1. NaFeO2 (Cc): r2SCAN+U ρ_calc 3.44 g/cm³, ΔE vs. competing phases 20 meV per atom [measured: NaFeO2 (phase not stated): density 4.05 g/cm³]
2. YbPdCu4 (F-43m): DFT-r2SCAN ρ_calc 10.38 g/cm³, ΔE vs. competing phases -10 meV per atom, cohesive energy of the solid 3.91 eV/atom, density of states at the Fermi energy 0.46 per eV per atom
3. rhombohedral Li₇N₂Cl (R3̄m, #166): DFT-r2SCAN ρ_calc 1.58 g/cm³, ΔE vs. competing phases 1 meV per atom, cohesive energy of the solid 2.97 eV/atom
4. monoclinic Na₂In₂Se₃S (Cm, #8): DFT-PBEsol ρ_calc 4.911 g/cm³, average distance from each atom to its closest neighbor 2.764 Å, a 13.95 Å, length of lattice vector b 3.932 Å, lattice parameter c 6.806 Å, angle β between the conventional lattice vectors a and c 99.38 degrees
5. trigonal Ti₆H (titanium hydride) (P3̄1m, #162): DFT-r2SCAN ρ_calc 4.54 g/cm³, ΔE vs. competing phases 61 meV per atom, cohesive energy of the solid 4.41 eV/atom, density of states at the Fermi energy 1.11 per eV per atom
6. orthorhombic Nb₅N₇ (niobium nitride) (Immm, #71): DFT-PBEsol ρ_calc 6.74 g/cm³, density of states at the Fermi energy 0.29 per eV per atom
7. monoclinic La₂Ni₂Cl (lanthanum nickel chloride) (C2/m, #12): DFT-r2SCAN ρ_calc 6.08 g/cm³, ΔE vs. competing phases -35 meV per atom, cohesive energy of the solid 4.70 eV/atom, density of states at the Fermi energy 0.56 per eV per atom
8. Pd4Ga (I4/m): DFT-PBE ρ_calc 10.88 g/cm³, cohesive energy of the solid 3.87 eV/atom, density of states at the Fermi energy 0.48 per eV per atom
9. cubic Cs₂PbCl₆ (cesium hexachloroplumbate(IV)) (Fm3̄m, #225), (001) biaxial strain, ε = +1.2%: DFT-PBEsol ρ_calc 3.978 g/cm³, average distance from each atom to its closest neighbor 2.794 Å, d_min(Cs–first shell) 3.686 Å, distance from cesium to the furthest atom in its first coordination sphere 3.728 Å, out-of-plane strain normal to (001) -1.161 %
10. ThAuIn (F-43m): DFT-r2SCAN ρ_calc 11.02 g/cm³, ΔE vs. competing phases -73 meV per atom, cohesive energy of the solid 4.65 eV/atom
11. tetragonal TiF₄ (titanium tetrafluoride) (I4/mmm, #139): DFT-r2SCAN ρ_calc 3.36 g/cm³, cohesive energy of the solid 5.21 eV/atom [measured: TiF4 (Pnma): density 2.798 g/cm³ (293.7 K), cohesive energy 5.06 eV per atom (heats of formation)]
12. trigonal SrBi₂O₆ (strontium bismuth oxide) (P3̄1m, #162): DFT-PBEsol ρ_calc 6.929 g/cm³, average distance from each atom to its closest neighbor 2.170 Å, a 5.581 Å, lattice parameter c 5.345 Å, Bi-site bond length averaged over the 6 nearest neighbours 2.123 Å [measured: a = 5.541, c = 5.34 Å (diffraction)]
13. cubic ScZrOs₂ intermetallic (Fm3̄m, #225): DFT-r2SCAN ρ_calc 12.67 g/cm³, ΔE vs. competing phases -33 meV per atom, cohesive energy of the solid 7.04 eV/atom, density of states at the Fermi energy 0.49 per eV per atom
14. monoclinic La₂CoGe₆ (lanthanum cobalt germanide) (Pm, #6): DFT-r2SCAN ρ_calc 6.68 g/cm³, ΔE vs. competing phases 96 meV per atom, cohesive energy of the solid 4.46 eV/atom, density of states at the Fermi energy 0.41 per eV per atom
15. hexagonal Ti₂Mo intermetallic (P6/mmm, #191): DFT-r2SCAN ρ_calc 6.50 g/cm³, cohesive energy of the solid 4.90 eV/atom, density of states at the Fermi energy 0.85 per eV per atom
16. ScHfGe4 (Amm2): DFT-r2SCAN ρ_calc 7.89 g/cm³, ΔE vs. competing phases -6 meV per atom, cohesive energy of the solid 4.86 eV/atom, density of states at the Fermi energy 0.26 per eV per atom
17. monoclinic BaReO₃Cl₃ (P2₁, #4): DFT-r2SCAN ρ_calc 4.38 g/cm³, ΔE vs. competing phases 19 meV per atom, cohesive energy of the solid 4.76 eV/atom
18. UWC2 (Pnma): DFT-r2SCAN ρ_calc 14.58 g/cm³, ΔE vs. competing phases -161 meV per atom, cohesive energy of the solid 7.54 eV/atom, density of states at the Fermi energy 0.56 per eV per atom
19. orthorhombic KBe₄AsSe₃ (Amm2, #38): r2SCAN+rVV10 ρ_calc 3.34 g/cm³, ΔE vs. competing phases 45 meV per atom, cohesive energy of the solid 3.85 eV/atom
20. InNb3O6 (Immm): DFT-r2SCAN ρ_calc 6.46 g/cm³, ΔE vs. competing phases 127 meV per atom, cohesive energy of the solid 6.26 eV/atom, density of states at the Fermi energy 0.22 per eV per atom
21. hexagonal Zn₂FeInO₅ (zinc iron indium oxide) (P6₃/mmc, #194): r2SCAN+U ρ_calc 5.92 g/cm³, ΔE vs. competing phases 10 meV per atom
22. orthorhombic ScO(OH) (scandium oxyhydroxide) (Pmn2₁, #31): DFT-r2SCAN ρ_calc 3.41 g/cm³, ΔE vs. competing phases 12 meV per atom, cohesive energy of the solid 5.82 eV/atom [measured: ScO(OH) (orthorhombic, Cmcm): density 3020 kg/m³]
23. rhombohedral RbBiO₃ (rubidium bismuth oxide) (R3̄, #148): DFT-PBE ρ_calc 5.91 g/cm³, ΔE vs. competing phases -47 meV per atom, cohesive energy of the solid 3.68 eV/atom
24. orthorhombic CsCuHfSe₃ (cesium copper hafnium selenide) (Cmcm, #63): r2SCAN+rVV10 ρ_calc 6.51 g/cm³, cohesive energy of the solid 4.60 eV/atom